the 2H-cuprous ferrite (101̄0) surface [P6₃/mmc, #194] (outermost layer CuO₂, subsurface 2 Fe) was studied in r2SCAN+U, where its surface energy equals 0.82 J/m².
Within GGA-PBEsol, Ruddlesden–Popper Ti₂Sr₃O₇ is found to have a lowest optical phonon at the zone centre (negative if imaginary) of 82.77 cm⁻¹, a mean electronic relative permittivity of 5.439, a long-wavelength refractive index (mean over directions) of 2.332 and a birefringence (extraordinary less ordinary index) of -0.057. Experiment gives it an electronic permittivity of 4.7 (powder, infrared reflectivity fit).
Sr_Lu in Ir₃LuB₂ [P6/mmm, #191] (site fraction 1/6) was studied in GGA-PBEsol, where its density of states within about 0.4 eV of the Fermi level equals 0.331 states/eV per atom.
Within r2SCAN+rVV10, Li2CaSiTe4 [I-42m] is found to have a formation energy of -0.92 eV per atom.
Within r2SCAN meta-GGA, Y₄CNS₂ [P3̄m1, #164] is found to have a formation energy of -1.80 eV per atom.
Within PET-OMAD-S (machine-learned potential), a neutral P vacancy (site 1 of 2) in Ga4PAs3 [Pm] (32-atom cell, from the pure elements) is found to have a formation energy of 3.00 eV.
Al₂Mg₄La [Cmmm, #65] was studied in r2SCAN meta-GGA, where its plasma frequency equals 4.65 eV, its rms Fermi velocity equals 6.86 ×10⁵ m/s, its resistivity times mean free path equals 16.4 ×10⁻¹⁶ Ω m², its lowest plasma frequency equals 4.55 eV, its highest plasma frequency equals 4.79 eV and its resistivity times mean free path along best axis equals 15.6 ×10⁻¹⁶ Ω m².
Within HSE06 hybrid DFT, Pb₂Cs₂STe₂ [C2/m, #12] is found to have a calculated band gap of 1.40 eV.